| Formula | Symmetry | System | observed | Method | Remark | Result |
|---|---|---|---|---|---|---|
| BaSrCaFeO6 | F-43m | - | - | mBEEF | - | volume 14 A^3/atom |
| CdHg$_{3}$S$_{4}$ | I$\bar{4}$2m | - | - | r²SCAN+rVV10 | - | Δa/a$_{0}$ in percent at a ΔV/V$_{0}$ of 1% 0.34; percent change in lattice parameter c per 1% change in volume 0.33 |
| Ir$_{3}$Zr$_{2}$Hf | Immm | - | - | r2SCAN meta-GGA | - | free-carrier plasma energy without interband screening 3.81 eV; lowest of the three principal unscreened plasma energies 2.58 eV; energy of the lowest plasmon mode 15.15 eV; opaque-surface solar absorptance α$_{sol}$ 45 %; VLT (10 nm film) 21 %; energy width ΔE of the hyperbolic window 0.00 eV |
| (10$\bar{1}$7)-oriented CaSrSe$_{2}$ surface | R$\bar{3}$m | terminated by a half-occupied layer of Sr, with Se beneath | - | r²SCAN+rVV10 | - | out-of-plane displacement of outer strontium atoms (positive away from the slab centre) -0.12 Å |
| ZrFeRbS$_{3}$ | Cmcm | - | - | r2SCAN meta-GGA | - | V$_{zz}$(Rb) 3.75 ×10²¹ V/m²; asymmetry parameter of the electric field gradient at Rb 0.81; unsigned quadrupole coupling constant (QCC) of Rb 12.1 MHz; highest Rb NQR frequency 6.67 MHz; V$_{zz}$(Fe) 3.79 ×10²¹ V/m²; asymmetry parameter of the electric field gradient at Fe 0.38 |
| Mg3ZnPb2S4Se2 | P1 | - | - | r2SCAN meta-GGA | - | effective mass of electrons 0.60 m_e |
| AlGaZnTe$_{2}$Se$_{2}$ | P1 | mobile holes (h⁺) | - | HSE06 with spin–orbit coupling | - | maximum S²σ/τ at 300 K for abs(S) ≥ 100 μV/K 5.3 ×10¹⁰ W/(m K² s); maximum S²σ/τ at 600 K for abs(S) ≥ 100 μV/K 22 ×10¹⁰ W/(m K² s) |
| GaMn$_{2}$Si | P2$_{1}$ | - | - | r2SCAN meta-GGA | - | net magnetization 0.0 μB/atom |
| Bi$_{2}$SrO$_{6}$ | P$\bar{3}$1m | at 300 kelvin | - | r2SCAN meta-GGA | - | median mean free path of heat carriers 40 nm; thermal-conductivity-weighted median phonon group velocity 2.2 km/s; median lifetime of heat-carrying phonons 16 ps |
| Sn$_{2}$Ru$_{3}$Nb$_{2}$ | R3m | n-type conduction | - | r²SCAN with spin–orbit coupling | The undoped crystal's own electrons and holes change the coefficient by 10 μV/K or more up to 10¹⁸ per cm³ at 300 K, up to 10¹⁹ at 600 K and up to 10²⁰ at 900 K, and the second set's often at heavier doping and lower temperature too. Those values hang on the gap, and on giving electrons and holes the same relaxation time. HSE06 gives these bands a gap of 0.69 eV | max. power factor/τ (T = 300 K) 7.3 ×10¹⁰ W/(m K² s); max. power factor/τ (T = 600 K) 18 ×10¹⁰ W/(m K² s); max. power factor/τ (T = 900 K) 27 ×10¹⁰ W/(m K² s) |
| EuLaNaF$_{6}$ | P3 | - | - | r²SCAN+U | - | mean local plus induced spin moment per Eu atom 6.99 Bohr magnetons |
| Co$_{2}$YBP | I4mm | - | - | r2SCAN meta-GGA | - | Y 4d partial density of states at the Fermi level per eV per Y atom 0.43; Co 3d partial density of states at the Fermi level per eV per Co atom 0.53; B 2p partial density of states at the Fermi level per eV per B atom 0.067; P 3p partial density of states at the Fermi level per eV per P atom 0.24 |
| N-phase NbNaO$_{3}$ | - | mobile holes (h⁺) | - | r²SCAN with spin–orbit coupling | - | max. power factor/τ (T = 300 K) 40 ×10¹⁰ W/(m K² s); max. power factor/τ (T = 600 K) 65 ×10¹⁰ W/(m K² s); max. power factor/τ (T = 900 K) 77 ×10¹⁰ W/(m K² s) |
| PuCe$_{2}$Cs$_{3}$Te$_{6}$ | C2/m | - | - | r²SCAN+rVV10 shifted to the HSE06 gap | - | calculated E$_{onset}$ − E$_{g}$ 0.33 eV; direct absorption edge (α = 10 μm⁻¹) 3.50 eV; optical absorption coefficient for vertical transitions at a wavelength of 589 nm 0.00 per μm; ideal PCE at 0.5 μm absorber thickness (direct transitions only) 5.4 % |
| single-layer α-In$_{2}$Se$_{3}$ (octahedral In down) contacted by Ag (111) | - | - | - | r²SCAN+rVV10 | - | rigid work of separation 0.911 J/m²; equilibrium interlayer distance d$_{eq}$ 2.469 Å; WF of the contact 4.349 eV; ΔE$_{vac}$ on adding the sheet -0.476 eV |
| C$_{6}$H$_{6}$N$_{4}$ | P2$_{1}$/c | - | - | r²SCAN+rVV10 | - | stiffness coefficient c$_{44}$ 14.1 GPa; stiffness coefficient c$_{55}$ 19.4 GPa; stiffness coefficient c$_{66}$ 14.7 GPa; stiffness coefficient c$_{15}$ 18.8 GPa; stiffness coefficient c$_{25}$ 10.1 GPa; stiffness coefficient c$_{35}$ 15.0 GPa |
| Ni$_{2}$La$_{3}$S$_{6}$ | I4/mmm | -1.2% biaxial strain parallel to (001) | - | GGA-PBEsol | - | volume 21 A^3/atom |
| BiIn | P4/nmm | - | - | HSE06 hybrid DFT | - | frequency of the lowest Γ-point optical mode (negative values denote imaginary frequencies) 41.42 cm⁻¹ |
| FeAsS | P21/c | - | - | GGA-PBEsol | - | θ$_{D}$ from elastic constants 611.8 K |
| Sb$_{4}$O$_{5}$Br$_{2}$ | P2$_{1}$/c | - | - | r²SCAN+rVV10 | - | ΔE$_{f}$ -1.3 eV atom⁻¹ |
| BeBr$_{2}$ | Ibam | - | highest zone-centre phonon = 585 cm⁻¹ (powder, Raman spectroscopy) | r²SCAN+rVV10 | without LO-TO splitting | highest Γ-point phonon frequency 596 cm⁻¹ |
| CuGeP$_{2}$ | I$\bar{4}$2d | - | - | r2SCAN meta-GGA | - | volume 19 A^3/atom |
| In$_{3}$PtMg$_{3}$ | P6$_{3}$/mmc | - | - | r2SCAN meta-GGA | - | plasma frequency ω$_{p}$ 5.69 eV; root-mean-square Fermi velocity 9.18 ×10⁵ m/s; ρ$_{0λ}$ product 14.4 ×10⁻¹⁶ Ω m²; lowest plasma frequency ω$_{p}$ 5.26 eV; largest intraband plasma frequency 6.45 eV; figure of merit ρλ along the optimal transport axis 11.7 ×10⁻¹⁶ Ω m² |
| TiCsSe$_{2}$S | P$\bar{1}$ | - | - | r²SCAN+rVV10 | - | n-type DOS effective mass 3.6 m_e; CB effective density of states at 300 K 1.7e+20 cm^-3; energy difference between the first and second conduction bands 0.16 eV; m$_{h}$ 1.5 m_e; m*$_{DOS}$,h 3.8 m_e; valence band effective density of states N$_{v}$ at 300 K 1.8e+20 cm^-3 |
| IrNi$_{3}$ | Cmmm | - | - | r2SCAN meta-GGA | - | energy width ΔE of the hyperbolic window 0.00 eV; mean interband ε″ (800–2500 nm) 59 |
| La$_{6}$N$_{3}$S$_{4}$Br | Pnma | - | - | r2SCAN meta-GGA | - | V$_{zz}$(Br) -4.08 ×10²¹ V/m²; asymmetry parameter of the electric field gradient at Br 0.81; unsigned quadrupole coupling constant (QCC) of Br 30.4 MHz; highest Br NQR frequency 16.8 MHz |
| Ca2NiCuSn4 | Amm2 | - | - | r2SCAN meta-GGA | - | number of 3d electrons per nickel atom in filled states 9.0; occupied Ni 3d band center relative to the Fermi level -1.80 eV; number of 3d electrons per copper atom in filled states 9.8; occupied Cu 3d band center relative to the Fermi level -3.41 eV; number of 5s electrons per tin atom in filled states 1.5; occupied Sn 5s band center relative to the Fermi level -7.60 eV |
| HgCaKCl$_{5}$ | C2/c | - | - | r²SCAN+rVV10 | - | hull distance 52 meV/atom; cohesive energy of the solid 3.22 eV atom⁻¹; theoretical density 3.20 g/cm³; ΔH$_{f}$ (incl. SOC) -1.913 eV atom⁻¹ |
| ZnMg$_{30}$CaO$_{32}$ | P4/mmm | - | - | r2SCAN meta-GGA | - | unsigned quadrupole coupling constant (QCC) of Zn 2.78 MHz; highest Zn NQR frequency 0.835 MHz |
| RhI3 | C2/m | - | - | r²SCAN+rVV10 | - | stiffness coefficient c$_{11}$ 60.2 GPa; stiffness coefficient c$_{12}$ 17.7 GPa; stiffness coefficient c$_{13}$ 8.4 GPa; stiffness coefficient c$_{22}$ 60.7 GPa; stiffness coefficient c$_{23}$ 8.6 GPa; stiffness coefficient c$_{33}$ 26.5 GPa |
| Sn$_{3}$ZnCaO$_{8}$ | P6$_{3}$mc | - | - | r2SCAN meta-GGA | - | ΔE$_{f}$ -2.0 eV atom⁻¹ |
| BiMgBa$_{2}$Sb | Cmc2$_{1}$ | - | - | HSE06 with spin–orbit coupling | - | intrinsic electron or hole concentration at 600 K 9.1e+15 cm^-3; intrinsic electron or hole concentration at 900 K 2.8e+17 cm^-3 |